DFT results

GaZnCoRh (space group F$\bar{4}$3m), Hg on the Ga site, 1 in 8
functional: DFT-HSE06
remark: doubtful
substitution energy: 2.67 eV

Zn$_6$Au$_5$Ca$_3$ (space group Pmmn)
functional: DFT-r2SCAN
volume: 19.2 Å³ per atom

CaSc3Ag4 (space group P4/mmm)
functional: DFT-r2SCAN
interband ε2 (3 eV): 6.1
interband ε2 (5 eV): 5.9

Mn$_6$LaGe$_6$ (space group Cmmm), j: 0.55, double counting: fixed, bands: r2scan, kelvin: 600
functional: r2SCAN+DMFT at 600 K with J = 0.55 eV and a fixed double counting, paramagnetic, with an assumed rate for phonons
paramagnet's resistivity at 600 K by DMFT: 181 μΩ cm
paramagnet's Seebeck coefficient at 600 K by DMFT: -7 μV/K

Y2Ir5Ga4 (space group Fmmm)
functional: DFT-r2SCAN
volume: 18.0 Å³ per atom

tetragonal sodium tantalum oxide
functional: DFT-HSE06
calculated least direct gap: 4.20 eV
lab value: NaTaO3 (Pnma): optical gap = 4.0 eV (at room temperature, from the onset of optical absorption)

YCoSiN (space group P4/nmm)
functional: DFT-r2SCAN
mean Bader charge (Y): 1.96 e
mean Bader charge (Co): -0.75 e
mean Bader charge (Si): 0.95 e
mean Bader charge (N): -2.16 e

alpha-aluminium oxide, Zr on the Al site next to F on the O site
functional: DFT-r2SCAN
transition level above valence band (+2/+1): 4.70 eV
transition level above valence band (+1/0): 5.68 eV
transition level above valence band (0/-1): 5.84 eV
transition level above valence band (-1/-2): 6.35 eV

NaRbO (space group F$\bar{4}$3m)
functional: SevenNet-0 (machine-learned potential)
volume: 21.1 Å³ per atom

PbSbNO2 (space group Ima2)
functional: DFT-r2SCAN
lowest optical phonon at the zone centre (negative if imaginary): -76.48 cm⁻¹

UH2Cl2 (space group R-3m)
functional: r2SCAN+rVV10
mean Bader charge (U): 2.16 e
mean Bader charge (H): -0.48 e
mean Bader charge (Cl): -0.60 e

IrV$_6$Sb (space group Pm$\bar{3}$), 193Ir Mössbauer spectrum
functional: DFT-r2SCAN
isomer shift against Ir metal (Ir): 2.13 mm/s
quadrupole splitting (Ir): 0.00 mm/s